Computed values

- CsMg(N3)3 (space group R-3m): r2SCAN density 2.38 g/cm³, cohesive energy 4.18 eV/atom
- dolomite-type MgSn(BO3)2: r2SCAN volume 9.6 Å³/atom [observed: volume = 9.55 Å³/atom (diffraction)]
- BaCaSi2O6 (space group P4/mmm): r2SCAN bulk modulus 219 GPa
- Sc(N3)Cl2 (space group P-1): r²SCAN+rVV10 (remark: without LO-TO splitting) highest zone-center phonon 2224 cm-1